Simulation summary

r²SCAN run on U-Ga compound UGa3 (Pm-3m) finished: Im ε_inter at ħω = 3 eV = 14, Im ε_inter at ħω = 5 eV = 11
r²SCAN run on γ-TeO2 (P212121) finished: slope of ω(P) for the highest-energy phonon = 2.1 cm-1/GPa, Grüneisen parameter γ_i of the highest-wavenumber mode = 0.07, lowest mode Grüneisen constant from 50 cm-1 upwards = -0.03, K_0 = 28 GPa; vs measured: TeO2 (paratellurite, P41212): bulk modulus = 45 GPa (298 K, adiabatic)
r2SCAN+rVV10 run on hexagonal Zr(10-10)/orthorhombic Ir2Si(001) stack finished: separation work = 5.71 J m-2, shortest film–substrate distance = 2.54 Å, Φ(Zr) − Φ(Ir2Si) = -1.22 eV
r²SCAN run on CuSeF (P2/m) finished: EFG tensor eigenvalue V_zz for Se = 36.5 ×10²¹ V/m², EFG asymmetry parameter η at the Se site = 0.02, EFG tensor eigenvalue V_zz for F = -8.67 ×10²¹ V/m², EFG asymmetry parameter η at the F site = 0.64
r²SCAN run on tantalum germanide (Ta5Ge3) (I4/mcm) finished: electron occupation of the 5d subshell per tantalum atom = 4.1, occupied Ta 5d band center relative to the Fermi level = -2.92 eV, electron occupation of the 4s subshell per germanium atom = 1.2, occupied Ge 4s band center relative to the Fermi level = -10.37 eV, electron occupation of the 4p subshell per germanium atom = 3.0, occupied Ge 4p band center relative to the Fermi level = -4.54 eV
r2SCAN + SOC run on molybdenum difluoride dioxide (Cmcm), electron transport finished: thermoelectric power (TEP) at 900 K with doping of 1e+18 per cubic centimetre = -775 μV K⁻¹, thermoelectric power (TEP) at 900 K with doping of 1e+19 per cubic centimetre = -577 μV K⁻¹, thermoelectric power (TEP) at 900 K with doping of 1e+20 per cubic centimetre = -380 μV K⁻¹, thermoelectric power (TEP) at 900 K with doping of 1e+21 per cubic centimetre = -202 μV K⁻¹
TASK run on Y-Ru-In compound Y2RuIn3 (P63/mmc) finished: D(E) averaged from about 0.4 eV below to about 0.4 eV above E_F = 0.451 states/eV per atom
r²SCAN run on Sr-Ni-Rh-Ga compound SrNi2RhGa4 (R-3m) finished: real part ε_1 of the complex permittivity for 633 nm light = -4.6, absorptive part ε_2 of the complex permittivity for 633 nm light = 13
r2SCAN+rVV10 run on rhombohedral B13C2(0001)/fcc Cu(111) stack finished: separation work = 3.15 J m-2, shortest film–substrate distance = 1.97 Å, Φ(B13C2) − Φ(Cu) = 0.163 eV
r²SCAN run on Zn2PdF8 (C2/m) finished: energy offset between the first and second valence bands = 0.19 eV
MACE-MPA-0 (machine-learned potential) run on cesium sodium iron chloride double perovskite (Fm-3m) finished: average volume per atom = 29.0 Å³ per atom; vs measured: volume = 27.64 Å³/atom (300 K, diffraction)
r²SCAN run on CsTlHfF6 (P312) finished: electron occupation of the 5p subshell per cesium atom = 6.0, mean energy of the filled cesium 5p states measured from the valence band edge = -5.27 eV, electron occupation of the 6s subshell per thallium atom = 1.9, mean energy of the filled thallium 6s states measured from the valence band edge = -1.44 eV, electron occupation of the 6p subshell per thallium atom = 0.3, mean energy of the filled thallium 6p states measured from the valence band edge = -2.69 eV